Computed values

r²SCAN run on BaPd2Sn2 (space group P21/m) finished: computed electronic band gap = 0.0 eV
QSGW run on wurtzite magnesium telluride, using the r2SCAN-rVV10 relaxed structure finished: computed electronic band gap = 4.6 eV [measured: band gap = 3.49 eV (β, wurtzite, direct)]
HSE06 run on Zn5CdSe6 (space group P31m) finished: computed electronic band gap = 2.3 eV [measured: Zn5CdSe6 (alloy, F-43m): band gap = 2.43 eV (295 K, free-exciton photoluminescence)]
HSE06 run on LaSbO2Te (space group I4mm) finished: computed electronic band gap = 1.3 eV
HSE06 run on rhombohedral AgPt3 (space group R-3m) finished: computed electronic band gap = 0.0 eV
r2SCAN+rVV10 run on orthorhombic Si2Te (space group Cmcm), two-dimensional (2D) nanosheet, 3 ML finished: computed electronic band gap = 0.0 eV
HSE06 run on NpTa2N5 (space group Cmcm) finished: computed electronic band gap = 1.9 eV
r²SCAN run on monoclinic CuV (space group P21/m) finished: computed electronic band gap = 0.0 eV
HSE06 run on triclinic BaGeO2 (space group P-1) finished: computed electronic band gap = 0.4 eV
r2SCAN+rVV10 run on rhombohedral K4La3Te8Y (space group R-3m) finished: computed electronic band gap = 1.8 eV
HSE06 run on triclinic Cl3CuFeI (space group P1) finished: computed electronic band gap = 2.0 eV
HSE06 run on rhombohedral In3K3S8Sn (space group R-3m) finished: computed electronic band gap = 2.3 eV
GGA-PBEsol run on trigonal Ge8SiSn3 (space group P3m1) finished: computed electronic band gap = 0.0 eV
HSE06 run on MgSc2N (space group P63/mmc) finished: computed electronic band gap = 0.0 eV
HSE06 run on orthorhombic Al3CuNiPt (space group Pmm2), external pressure of 2.5 GPa finished: computed electronic band gap = 0.0 eV
HSE06 run on hexagonal F9FrHg3 (space group P6/mmm) finished: computed electronic band gap = 0.0 eV